Nb6MnRh [Pm-3] by DFT-r2SCAN -> states at the Fermi level 0.81 per eV per atom
MgSc2Ge2 [P4/mbm] by DFT (LDA) -> density of states within about 0.2 eV of the Fermi level 0.351 states/eV per atom
Tl5PS4F2 [Amm2] by r2SCAN+rVV10 -> energy above hull 66 meV/atom, cohesive energy 3.36 eV/atom, density 6.75 g/cm³, formation energy with spin-orbit coupling -0.844 eV/atom
KNiAsO4 [R-3] by r2SCAN+U -> field gradient Vzz (K) -1.85 ×10²¹ V/m², field gradient's asymmetry (K) 0.00, quadrupole coupling size (K) 2.70 MHz, highest NQR line (K) 1.35 MHz, field gradient Vzz (Ni) -0.069 ×10²¹ V/m², field gradient's asymmetry (Ni) 0.06
orthorhombic antiperovskite Ba3SiO, p-type conduction by r2SCAN + SOC (remark: The undoped crystal's own electrons and holes change the coefficient by 10 μV/K or more up to 10¹⁹ per cm³ at 600 K and up to 10²⁰ at 900 K, and the second set's often at heavier doping and lower temperature too. Those values, of which some even have their sign reversed, hang on the gap, and on giving electrons and holes the same relaxation time. r2SCAN usually makes a gap too narrow. HSE06 gives these bands a gap of 0.60 eV) -> highest power factor over relaxation time (300 K) 15 ×10¹⁰ W/(m K² s), highest power factor over relaxation time (600 K) 39 ×10¹⁰ W/(m K² s), highest power factor over relaxation time (900 K) 55 ×10¹⁰ W/(m K² s)
Zr2WTiTe8 [C2/m], (100)-plane biaxial strain: -4.5%, cell clamped out of plane by DFT (LDA) -> density of states within about 0.4 eV of the Fermi level 0.563 states/eV per atom
SrAg4Al4 [I4/m] by DFT-r2SCAN -> reflectance (450 nm) 61 %, reflectance (550 nm) 65 %, reflectance (633 nm) 62 %, reflectance (650 nm) 62 %
Ba2La4CuPtO10 [Cmmm], at a temperature of 600 K by DFT-r2SCAN -> frequency below which heat is carried in 100 nm grains (50%) 66 cm-1, frequency below which heat is carried in 100 nm grains (90%) 416 cm-1
m-hafnium(IV) oxide, Zr_Hf-Li_i complex by DFT-r2SCAN (remark: some electrons of Zr_Hf–Li_i(-1) may be the host's own; some electrons of Li_i(-1) may be the host's own) -> binding energy (positive if they attract) (Zr_Hf(0) + Li_i(-1) → Zr_Hf–Li_i(-1)) 0.33 eV
La2Pt3GaGe4 [P-4m2] by DFT-r2SCAN -> quadrupole coupling size (Ga) 31.6 MHz, highest NQR line (Ga) 15.8 MHz
RuTaO5 [P-1] by r2SCAN+rVV10 -> density 7.59 g/cm³, energy above competing phases 58 meV/atom, cohesive energy 6.23 eV/atom
YbSiBr6 [P-3] by r2SCAN+rVV10 -> formation energy -1.35 eV per atom
Cu4TiTe4 [I-42m] by HSE06 + SOC -> undoped Seebeck coefficient with scattering by density of states (900 K) 306 μV/K
wolframite-type magnesium molybdate, at 6 GPa by DFT-PBEsol -> lowest optical phonon at the zone centre (negative if imaginary) 124.0 cm⁻¹, mean electronic relative permittivity 4.947, long-wavelength refractive index (mean over directions) 2.224; vs observed: MgMoO4 (C2/m) at ambient pressure: refractive index 1.83 (powder, at 589 nm, middle principal value, grain immersion in white light)
ordered Sn0.25Ge0.75 [R3m], -0.5% (0001) biaxial strain by DFT-HSE06 -> density of states within about 0.2 eV of the Fermi level 0.016 states/eV per atom
ordered In0.25Ga0.75Te0.5Se0.5 [R3m], +0.5% (0001) biaxial strain by DD-r2SCANH+SOC -> calculated smallest direct gap 0.940 eV
RbLaSnS4 [P2_1/m] by r2SCAN+rVV10 shifted to the HSE06 gap -> refractive index at 589 nm (at 28° from c) 2.25, refractive index at 589 nm (along b) 2.31, refractive index at 589 nm (at 11° from a) 2.37
PdIn6Ga2O8 [Fm-3m], at a temperature of 300 K by DFT-r2SCAN -> median free path (heat carriers) 100 nm, median speed (heat carriers) 3.1 km/s, median lifetime (heat carriers) 34 ps
Ag (001)/Ta-ended Ta2AlC (0001) interface by r2SCAN+rVV10 -> work of separation 3.12 J/m², work of adhesion (at most twice the metal's surface energy) 2.59 J/m², contact angle 0 degrees, spacing 2.33 Å
CuNi5Zn2 [I4/mmm], on the lattice of CuNi5Al2 by HSEsol -> calculated band gap 0.00 eV
LiNbFePb [F-43m] by LC-ωPBE -> calculated band gap 5.30 eV
ordered Zr0.25Ti0.75C [Cmmm] by DFT-r2SCAN -> density 5.39 g/cm³, energy above competing phases 61 meV/atom, cohesive energy 7.20 eV/atom, states at Fermi level 0.13 per eV per atom
ordered Mg2Sn0.5Si0.5O4 [P3m1], [1-100] axis strained uniaxially by -2% by PET-OMAD-S (machine-learned potential) -> volume 11.2 Å³ per atom
Cu2BeSiS4 [I-42m], point defect F_S by r2SCAN with HSE06 band edges -> transition level above valence band (+1/-1) 1.03 eV, transition level below conduction band (+1/-1) 1.68 eV